First-principles data

With r2SCAN, we obtain for SnPt₄Ca (space group #216) a Ca-site Vzz of 0.00 ×10²¹ V/m² and a Sn-site Vzz of 0.00 ×10²¹ V/m².
Calculations on BiLaNa₂Se₃S (space group #6) with r2SCAN yield a harmonic average of the effective mass of holes over crystal directions of 0.513 m_e, a maximum zone-centre phonon frequency ω_max of the modelled cell of 222.1 cm^-1 and an energy relative to the composition-weighted average of Na₂LaBiS₄ and Na₂LaBiSe₄ in their P2/m forms of 9.598 meV per atom.
Calculations on Ba3La2Cr2Ti3O15 (space group Cmmm) with r2SCAN+U yield a largest sphere-integrated spin magnetic moment of 2.34 μ_B.
Calculations on FeK₆Cl₈ (space group #71) with r2SCAN+U+rVV10 shifted to the HSE06 gap yield an optical absorption edge at 10 μm⁻¹ (direct transitions only) of 5.80 eV, a direct-transition absorption coefficient α(589 nm) of 0.00 per μm and a maximum theoretical PV efficiency for a 0.5-micrometer-thick absorber (direct absorption only) of 0.0 %.
Calculations on Sn₂AgCaSe₄ (space group #10) with r2SCAN+rVV10 yield an atomic volume of 24.8 Å3/atom.
With r2SCAN, we obtain for NiCo₃V₂ (space group #65) a formation enthalpy of -0.05 eV/atom.
With r2SCAN, we obtain for RhFrF₄ (space group #15) an Eg (r2SCAN, no SOC) of 0.85 eV.
With Boltzmann equation in r2SCAN+U, with Na's mass set to 6.9, we obtain for Rh₃Fe₂NaO₈ (space group #212) (temperature: 300, grain: 50, mass of: Na, mass: 6.9) (remark: without scattering by spins) an orientation-averaged phonon thermal conductivity at 300 K from the Boltzmann transport equation using r²SCAN+U and a modified mass for one element of 31.92 W/m·K, a phonon thermal conductivity κph in the best heat-conducting direction at 300 K with the mass of one atomic species altered (Boltzmann transport, r2SCAN with a Hubbard U correction) of 31.92 W/m·K, a lowest directional κL at 300 K (r2SCAN+U, phonon BTE, one element's mass altered) of 31.92 W/m·K, a max/min anisotropy of κ_lat at 300 K from the r2SCAN+U phonon BTE with mass substitution on one element of 1.00, an average κL without isotope scattering at 300 K (r2SCAN+U BTE, one element's mass changed) of 31.97 W/m·K and an a-axis lattice thermal conductivity at 300 K (BTE, r2SCAN+U, atomic mass of one element modified) of 31.92 W/m·K.
Calculations on sodium tetrafluoroaurate (space group #12) with PBEsol yield a maximum zone-centre phonon frequency ω_max of the modelled cell of 587.9 cm^-1.
Calculations on sulphur dioxide (space group #41) with G0W0+BSE yield a ground-state direct-exciton binding energy of 4.114 eV, a first bright exciton energy EX of 3.528 eV and a refractive index at 589 nm including excitonic effects of 1.516. In experiments on SO2 (Aea2), the refractive index is 1.48 (film, at 670 nm, 85 K, two-angle laser interferometry).
With r2SCAN, we obtain for EuPS₃ (space group #14) (at 600 K) a phonon frequency below which 50% of the heat is carried for a grain size of 100 nm of 33 cm^-1 and a phonon frequency below which 90% of the heat is carried for a grain size of 100 nm of 59 cm^-1.
Calculations on SnPd₇Si₂ (space group #139) with r2SCAN yield a Si 3p orbital occupancy per atom of 2.7 and a centre of gravity of the occupied Si 3p states with respect to the Fermi energy of -4.57 eV.
With r2SCAN, we obtain for InF₂ (space group #15) a nearest-neighbour bond length d(In–F) of 2.06 Å.
With HSE06, we obtain for C6H10O (space group P212121) a calculated direct band gap of 5.47 eV and a calculated E_gap with SO coupling of 5.40 eV.
Calculations on Ni₄Pt₂Fe₃Mn₃ (space group #10) with PBEsol+DMFT yield a largest paramagnetic-state d-shell local moment at long times of 3.475 μ_B and an instantaneous d-shell moment (maximum over sites) of 3.648 μ_B.
With r2SCAN, we obtain for the (201̄) face of Tc₂Re₂Al₆La₆Sr₉O₃₅ (space group #12) a surface energy per unit area of 1.66 J m⁻².
With r2SCAN, we obtain for TiCuSb (space group I4/mmm) a CIE 1976 lightness of 73, an a* of 1, a b* value of 2 and a colour coordinate C* (CIELAB) of 2.
With SevenNet-0 (machine-learned potential), we obtain for HfTiO4 (space group P2/c) (remark: doubtful: the cells may differ in a second way, such as a distortion that only some of them made, so their differences needn't come from the stated change) an atomic volume of 11.4 Å3/atom.
With r2SCAN, we obtain for Tm2Fe2Si2C (space group C2/m) (remark: metallic, and in good metals electrons carry most of the heat) a ratio of bulk to shear moduli (K/G) of 1.38, a compressional wave velocity of 5.22 km/s, a transverse sound velocity of 3.17 km/s, a Debye velocity of 3.51 km/s, a Debye temperature of 423 K and a minimum lattice contribution to the thermal conductivity of 1.1 W/m·K.
Calculations on In₂TlRbI₂Cl₂ (space group #10) with r2SCAN yield a bulk modulus B of 16 GPa.
Calculations on LaK₂RbCl₆ (space group #146) (+3% uniaxial strain along [0001]) with PBEsol (remark: without LO-TO splitting) yield a maximum zone-center phonon frequency (no LO-TO splitting) of 242 cm^-1.
Calculations on Sb₂O₆S (space group #18) with r2SCAN+rVV10 yield a lattice vibrational free energy at 50 K of 79 meV per atom, a lattice vibrational free energy at 100 K of 76 meV per atom, a lattice vibrational free energy at 200 K of 64 meV per atom, a lattice vibrational free energy at 298 K of 46 meV per atom, a lattice vibrational free energy at 600 K of -45 meV per atom and a lattice vibrational free energy at 1000 K of -218 meV per atom.
Calculations on the (100) face of GaCuPt₄ (space group #12) (5.5 Å film) with HSE06 yield a vacuum work function of 5.67 eV.
With HSE06 + SOC, we obtain for the Si₁₋ₓGeₓ (x = 0.5)–Si₁₋ₓGeₓ (x = 0.09375) heterointerface, (001) orientation, at the in-plane lattice constant of Si₀.₅Ge₀.₅ a conduction band offset ΔEc (positive if lower in the first layer) of -0.368 eV, a valence band offset ΔEv (positive if lower in the second layer) of 0.219 eV, a calculated energy gap of the first layer of 0.968 eV and a calculated energy gap of the second layer of 0.819 eV.
With r2SCAN+rVV10, we obtain for CrMn₃Se₈ (space group #166) a Mn local moment of 3.25 μ_B and a Cr local moment of 2.77 μ_B.
Calculations on AuMgO₂ (space group #12) with HSE06 yield a calculated energy band gap of 1.57 eV.
Calculations on HgMg₃ (space group #194) with r2SCAN (remark: has imaginary modes; without LO-TO splitting) yield a maximum zone-center phonon frequency (no LO-TO splitting) of 283 cm^-1.
With r2SCAN, we obtain for Fe2PtSe9 (space group P21) a calculated energy band gap of 0.39 eV.
Calculations on the O 1s core level of Sr2Nb2O7 (space group Cmc21) (reference: IrO2, in space group 136) with r2SCAN yield a binding energy below the valence band edge of 527.78 eV, a binding energy shift ΔEB of -2.22 eV, a core-level binding energy shift due to initial-state effects of -3.56 eV and a final-state contribution to the CLS of 1.34 eV.
With vdW-DF2, we obtain for SnCuAgTi (space group #216) an atomic volume of 19.0 Å3/atom.
Calculations on ZrAu3Zn2 (space group P-3m1) with r2SCAN yield a width of the energy range where the principal components of Re ε differ in sign of 0.00 eV and an avg. Im ε_inter for λ from 800 to 2500 nm of 49.
Calculations on La2TiVO6 (space group P21/c) with r2SCAN+U yield an average volume of lanthanum atoms by Bader partitioning of 17.6 Å³, an average volume of titanium atoms by Bader partitioning of 6.7 Å³, an average volume of vanadium atoms by Bader partitioning of 9.0 Å³ and an average volume of oxygen atoms by Bader partitioning of 12.2 Å³.